First-principles data

La2Ni3RuSi4 [P-4m2]
functional: r²SCAN
volume per atom: 16.4 Å3/atom

Sr₂RbCsP₂ [#99]
functional: r²SCAN
volume per atom: 38.3 Å3/atom

ZnIrZr₂ [#11]
functional: r²SCAN
volume per atom: 18.7 Å3/atom

SnZrNbWS₈ [#2]
functional: GFN1-xTB (tight binding)
volume per atom: 19.5 Å3/atom

Al₅PtLa [#123]
functional: r²SCAN
volume per atom: 19.5 Å3/atom

hcp aluminium
functional: r²SCAN
volume per atom: 16.0 Å3/atom
measured: Al (Fm-3m): volume 16.41 Å³/atom (diffraction)

Ta2Ni9Al [P4/mmm]
functional: r²SCAN
volume per atom: 11.7 Å3/atom

Ta2NbSe6H3 [Cm]
functional: r2SCAN+D3(BJ)
volume per atom: 16.8 Å3/atom

Pd5Ni [P4/mmm]
functional: PET-OMat-S (machine-learned potential)
volume per atom: 14.6 Å3/atom

GeVO₅P [#2]
functional: r2SCAN+U
volume per atom: 12.5 Å3/atom

beta-PbO [Pbcm]
functional: PET-OMAD-S+D3(BJ) (machine-learned potential)
volume per atom: 17.7 Å3/atom
measured: volume 19.22 Å³/atom (diffraction)

TeSO [P-1], no spin
functional: r2SCAN+rVV10
volume per atom: 21.3 Å3/atom

Pb2Cu(OH)4Cl2 [P4mm]
functional: r2SCAN+rVV10
volume per atom: 14.3 Å3/atom
measured: volume 14.63 Å³/atom (diffraction)

HgTiTeO6 [P-31c]
functional: r²SCAN
volume per atom: 12.7 Å3/atom

MnCrSi₂ [#4]
functional: r²SCAN
volume per atom: 11.9 Å3/atom

TiNbAl6 [Cmme], at 4 GPa
functional: PBEsol
volume per atom: 15.2 Å3/atom

Zn₆CuZr₂ [#191]
functional: PBEsol
volume per atom: 15.4 Å3/atom

Hf3ZrN4 [P63/mmc]
functional: r²SCAN
volume per atom: 11.7 Å3/atom

In₆Zr₅Hf [#71]
functional: PBEsol
volume per atom: 21.2 Å3/atom

MgPt2In [P4/mmm]
functional: MS2
volume per atom: 16.2 Å3/atom

Ca₂Li₂Ge₅O₁₃ [#2]
functional: r²SCAN
volume per atom: 13.3 Å3/atom

Al₂AgIr₂CrTi₂ [#115]
functional: r²SCAN
volume per atom: 14.5 Å3/atom

CsCl-type FeTi
functional: r²SCAN
volume per atom: 12.7 Å3/atom
measured: volume 13.18 Å³/atom (diffraction)

MgGeSe₂ [#123]
functional: vdW-DF-cx
volume per atom: 21.9 Å3/atom